Calculated properties

## tetragonal Sr2RuNbO6 [I4/m, tetragonal], -3% uniaxial strain along [110]
DFT (PBE) results
calculated bandgap energy: 0.00 eV

## tetragonal LiAgI2 [P-4m2, tetragonal]
DD-RSH-CAM with spin-orbit coupling results
calculated bandgap energy: 4.49 eV

## LiZnP [F-43m]
DD-r²SCANH with spin-orbit coupling results
calculated bandgap energy: 2.08 eV
experimental value: band gap = 2.04 eV (optical measurement at room temperature)

## monoclinic Ni2Ta5Se12 [C2/m, monoclinic]
r²SCAN+rVV10 results
calculated bandgap energy: 0.00 eV

## YMn2Ge2 [I4/mmm]
DFT (r2SCAN) results
calculated bandgap energy: 0.00 eV

## trigonal InAl2N3 [P3m1, trigonal]
PBE0 results
calculated bandgap energy: 3.02 eV

## zinc-blende indium phosphide [F-43m, cubic]
WC results
calculated bandgap energy: 0.55 eV
experimental value: band gap = 1.35 eV (sphalerite, at Γ)

## hexagonal KYI3 [P63, hexagonal]
r²SCAN+rVV10 results
calculated bandgap energy: 0.00 eV

## hexagonal close-packed lutetium, at 4 GPa
DFT (PBEsol) results
calculated bandgap energy: 0.00 eV
experimental value: Lu (P63/mmc) at ambient pressure: band gap = 0 eV (a metal, no gap)

## zinc-blende ZnS [F-43m], at 1.5 GPa
GW (G0W0 from PBE) results
calculated bandgap energy: 3.45 eV
experimental value: ZnS (β, F-43m) at ambient pressure: band gap = 3.6 eV (0 K)

## MgZn2SSe2 [I-4m2]
HSE06@PBE results
calculated bandgap energy: 2.99 eV

## rhombohedral CdSn3S4 [R-3m, rhombohedral], +3% uniaxial strain along [0001]
DFT (PBE) results
remark: doubtful: the gap is so narrow that the bands may be crossed or inverted
calculated bandgap energy: 0.05 eV